Calculated properties

[TPSS] ordered LiBr0.5Cl0.5 (P4/mmm) (remark: doubtful: it includes the strain energy of another functional's geometry): formation energy referenced to the Fm-3m phases of LiCl and LiBr = 15.84 meV atom⁻¹
[MEAM (force field)] Pt2Al3 (P-3m1), +3% biaxial strain parallel to (0001): E_strain = 27.55 meV atom⁻¹, average in-plane stress (tensile positive) = 8.599 GPa
[r2SCAN+rVV10] SrGeH6 (R-3m): E_form = -0.11 eV per atom
[DFT-HSE06] FeZrI (P-3m1): theoretical bandgap energy = 0.00 eV
[DFT-r2SCAN] ThOS (P4/nmm): D_calc = 8.68 g/cm³, energy relative to competing phases = -110 meV atom⁻¹, cohesive energy (E_coh) = 7.27 eV per atom; vs experiment: density = 8.78 g/cm³ (tetragonal)
[DFT-r2SCAN] NiPtCuAl (P4/nmm): theoretical bandgap energy = 0.00 eV
[r2SCAN+rVV10] TlPaSe3 (Pm-3m): E_form = -1.15 eV per atom
[DFT-r2SCAN] NaTl4 (C2/m): D_calc = 9.55 g/cm³, cohesive energy (E_coh) = 1.95 eV per atom, density of states at the Fermi energy = 0.441 per eV per atom
[r2SCAN+rVV10] FeCl2 (P-6m2): average volume per atom = 21.3 Å³ per atom; vs experiment: FeCl2 (R-3m): volume = 21.91 Å³/atom (diffraction)
[WC] hexagonal close-packed Na: density of states within about 0.4 eV of the Fermi energy = 0.460 states/eV per atom
[DFT-HSE06] NaLaSe2 (R-3m): average volume per atom = 28.6 Å³ per atom
[r2SCAN with independent particles and HSE06's gap, at long wavelengths] LiBiSe2 (R-3m), gap: HSE06, wavelength: 589, thickness: 500: index of refraction n(λ → ∞) at the independent-particle level = 3.38, independent-particle birefringence Δn in the long-wavelength limit = 0.119
[DFT-HSE06] Pb2ZnF6 (Cm): theoretical bandgap energy = 6.03 eV
[r2SCAN, for the best-conducting or the mean polarisation] SrCd2Ge2 (I4/mmm): lowest plasmon energy ħω_p (highest-conductivity or averaged polarization) = 10.92 eV
[DFT-r2SCAN] Na3TaO4 (P2/c): magnetic moment per atom = 0.00 μB/atom
[DFT-PBE] CsCuNiSe2(001) (I-4m2): surface energy = 0.22 J/m^2
[DFT-HSE06] ceria (CeO2), -1% strain applied along the [111] axis: theoretical Eg (direct) = 3.756 eV; vs experiment: unstrained CeO2 (cubic fluorite, Fm-3m): smallest direct gap = 3.27 eV (powder, UV-vis absorption)
[DFT-HSE06] NaNbN2 (Cm): theoretical Eg^dir = 2.58 eV
[r2SCAN+U+rVV10] Ba2CoO3I (P4/nmm): average volume per atom = 20.1 Å³ per atom
[DFT-PBEsol] Li2O (Fm-3m), +2.4% biaxial strain in the (111) plane: E_strain = 4.242 meV atom⁻¹, average in-plane stress (tensile positive) = 3.948 GPa
[r2SCAN+rVV10] TlCl (Cmcm): E_exf per unit area = 20.9 meV/Å^2
[r2SCAN+rVV10] RbTl2SbF6 (P1): average volume per atom = 19.7 Å³ per atom
[LAK] BeHgS2 (R3m), +3.6% strain applied along the [0001] axis: average volume per atom = 20.7 Å³ per atom
[HSE06@PBE] Sn3PtS8 (R-3m), +1.6% biaxial strain parallel to (0001): theoretical bandgap energy = 1.80 eV
[DFT-r2SCAN] SrBC2Cl (P1): magnetic moment per atom = 0.00 μB/atom
[r2SCAN+rVV10] PbSe (P63/mmc): average volume per atom = 35.4 Å³ per atom; vs experiment: PbSe (Fm-3m): volume = 28.67 Å³/atom (298 K, diffraction)
[r2SCAN+rVV10] TlSc2F7 (C2/m): D_calc = 4.35 g/cm³, energy relative to competing phases = 49 meV atom⁻¹, cohesive energy (E_coh) = 5.50 eV per atom
[DFT-HSE06] LiMoO3(OH)·H2O (P21): theoretical bandgap energy = 3.91 eV
[DFT-PBEsol] ordered Zr0.5Ti0.5O2 (Pnc2): average volume per atom = 11.2 Å³ per atom
[DFT (LDA)] Ti2In (I4/mmm): density of states within about 0.2 eV of the Fermi energy = 1.138 states/eV per atom, mean Fermi velocity ⟨vF⟩ = 2.642 10⁵ m/s
[DFT-r2SCAN] NaTlMn2O8 (I-4): D_calc = 4.48 g/cm³, cohesive energy (E_coh) = 4.02 eV per atom
[DFT-r2SCAN] BaIn2P2 (P63/mmc): D_calc = 5.06 g/cm³, energy relative to competing phases = -14 meV atom⁻¹, cohesive energy (E_coh) = 3.49 eV per atom